Simulation summary

Task: estimate the r2SCAN result for orthorhombic Fe-Pt-Cu compound FePt3Cu2 [#65] (remark: metallic, and in good metals electrons carry most of the heat).
Answer: B/G ratio 2.78, longitudinal wave speed c_L 4.52 km/s, shear-wave speed c_s 2.23 km/s, average speed of sound 2.50 km/s, Debye temperature (Θ_D) 312 K and κ_min 0.87 W/m-K

Task: estimate the r2SCAN result for monoclinic thallium indium tungsten oxide (TlInW2O8) [#15].
Answer: thallium 6s occupation number per atom 1.9, centroid of the occupied Tl 6s PDOS (E_VBM = 0) -2.06 eV, thallium 6p occupation number per atom 0.5, centroid of the occupied Tl 6p PDOS (E_VBM = 0) -3.44 eV, indium 5s occupation number per atom 0.5 and centroid of the occupied In 5s PDOS (E_VBM = 0) -6.02 eV

Q: What does r2SCAN+rVV10 give for orthorhombic TmAsS [#62]?
A: The photon-energy span of the hyperbolic band is 0.00 eV, the C* (CIE L*C*h) is 14, the lightness L* is 74, the CIELAB a* is -1, the CIELAB b* is 14 and the total solar absorptance of a smooth, flat surface is 50 %.

Q: What does HSE06 give for cubic francium potassium chromium chloride (Fr2KCrCl6) [#225]?
A: The highest Cr on-site moment magnitude within atom-centered spheres is 2.76 Bohr magnetons.

Task: estimate the r2SCAN result for hexagonal Zr-Cu-In compound Zr6CuIn2 [#189].
Answer: density of states at the Fermi level 1.04 per eV per atom

Q: What does HSE06 + SOC give for triclinic ordered SnSe1.5S0.5 [#2]?
A: The conductivity-to-relaxation-time ratio (undoped, most conductive direction, 600 K) is 0.00052 ×10¹⁸ per Ω m s, the conductivity-to-relaxation-time ratio (undoped, most conductive direction, 900 K) is 0.032 ×10¹⁸ per Ω m s, the undoped conductivity-to-relaxation-time ratio in the second most conductive principal direction at 600 K is 0.00047 ×10¹⁸ per Ω m s, the undoped conductivity-to-relaxation-time ratio in the second most conductive principal direction at 900 K is 0.029 ×10¹⁸ per Ω m s, the smallest eigenvalue of the σ/τ tensor at zero doping and 600 K is 0.00031 ×10¹⁸ per Ω m s and the smallest eigenvalue of the σ/τ tensor at zero doping and 900 K is 0.019 ×10¹⁸ per Ω m s.

Task: estimate the HSE06 result for a defect pair of tin on the zinc site and magnesium on the zinc site (Sn_Zn–Mg_Zn) in wurtzite ZnO [#186] (remark: shallow levels aren't counted).
Answer: highest thermodynamically stable charge state 2 e and lowest stable charge state 1 e

Q: What does PBEsol give for monoclinic calcium lanthanum lithium sulfide (CaLaLiS3) [#12]?
A: The ΔH_f is -1.94 eV per atom.

Task: estimate the r2SCAN result for monoclinic nickel zinc silicide (Ni4ZnSi) [#12].
Answer: real part of the relative permittivity at 633 nm -7.4 and imaginary permittivity ε″ at 633 nm 13

Task: estimate the r2SCAN with HSE06 band edges result for an oxygen vacancy (V_O) in monoclinic yttrium cobalt oxide (YCo3O6) [#12] (8j site, fractional coordinates 0.23, 0.33, 0.69, in equilibrium with the competing phases the host would decompose into).
Answer: ΔH_f (E_F = E_VBM + E_g/2) 3.17 eV

Task: estimate the r2SCAN result for tetragonal Pt-Cu-Ga compound Pt6CuGa [#123].
Answer: unscreened free-electron (Drude) plasma energy 5.81 eV, lowest plasmon energy ħω_pl 22.03 eV, quasi-static Q_LSPR (−ε_1/ε_2) at 633 nm 0.26, absorptance averaged over the solar spectrum in the opaque limit 31 %, daylight transmittance of a 10 nm film 18 % and spectral extent of optical hyperbolicity 0.00 eV

Q: What does PBEsol+DMFT at 600 K give for tetragonal manganese niobium oxide (MnNb15O11) [#123] (double counting: following, bands: pbesol, kelvin: 600)?
A: The magnetic-ion share of the DMFT DOS at the gap edge where that share is smaller (0 if gapless or if a wide band sets the gap) is 0.00 %.

When ThOTe (P4/nmm) is measured, the optical gap is 1.45 eV (at an unstated temperature, by optical absorption, on a single crystal).
Q: What does r2SCAN with spin-orbit coupling give for tetragonal ThOTe [#129] (using the r²SCAN-relaxed structure) (remark: it relaxed far from the starting structure)?
A: The calculated band gap is 0.79 eV.

Q: What does r2SCAN give for monoclinic Pd-Zn compound Pd7Zn3 [#12]?
A: The shear elastic modulus is 44.7 GPa, the tensile modulus is 123 GPa, the negative ratio of transverse to axial strain is 0.38, the density is 10.8 g cm⁻³, the K is 165 GPa and the universal anisotropy index (5G_V/G_R + K_V/K_R − 6) is 1.1.

Task: estimate the PBEsol result for MgCd3Zn3Se7 [R3m].
Answer: lowest zone-centre optic mode frequency (negative when imaginary) 20.88 1/cm, average κ_L at 300 K 4.711 W/m-K, phonon thermal conductivity perpendicular to the c-axis at 300 K 5.170 W/m-K, c-axis lattice thermal conductivity at 300 K 3.795 W/m-K and isotopically pure lattice thermal conductivity κ_pure at 300 K, averaged over x, y and z 4.828 W/m-K

Q: What does r2SCAN with HSE06 band edges give for interstitial sulfur (S_i) in orthorhombic CoSbS3 [#62] (in the growth environment that most promotes this defect) (remark: further charges may be stable)?
A: The ΔH_f (E_F = E_VBM + E_g/2) is 1.75 eV.

Q: What does PBEsol give for tetragonal Sc-Fe-Ga compound ScFeGa5 [#123]?
A: The lowest zone-centre optic mode frequency (negative when imaginary) is 98.16 1/cm.

Task: estimate the r2SCAN result for trigonal Ti-Ru-Ga compound Ti2Ru4Ga3 [#164].
Answer: color coordinate L* 81, CIELAB a* -1, CIELAB b* 3 and colour coordinate C* (CIELAB) 3

Q: What does r2SCAN give for tetragonal gadolinium gold selenide (GdAuSe2) [#113]?
A: The V/N is 24.7 A^3/atom.

Task: estimate the r2SCAN result for rhombohedral zirconium tungsten carbide (Zr3WC4) [#166].
Answer: total magnetic moment per atom 0.00 μB/atom

Task: estimate the r2SCAN result for monoclinic silver vanadium fluoride (Ag2VF7) [#15].
Answer: calculated band gap 0.47 eV

Q: What does r2SCAN+rVV10 give for Amm2 La4O4Se3(010) on I4/mmm Rb2CaH4(001)?
A: The work of separation W_sep is 0.60 J m-2, the shortest interatomic distance across the interface is 2.58 Å and the interfacial dipole shift is 0.10 eV.

Q: What does r2SCAN+U give for tetragonal copper cobalt iron fluoride (CuCoFeF6) [#102]?
A: The total magnetic moment per atom is 0.22 μB/atom.

Task: estimate the r2SCAN+rVV10 result for the (110) surface of Cd2Sn2Sb3P [C2] (ending in Cd over Sb and, on the other side, ending in Sb over Sn).
Answer: mean surface energy γ 0.61 J m-2 and mean tensile surface stress averaged over in-plane directions 0.4 N/m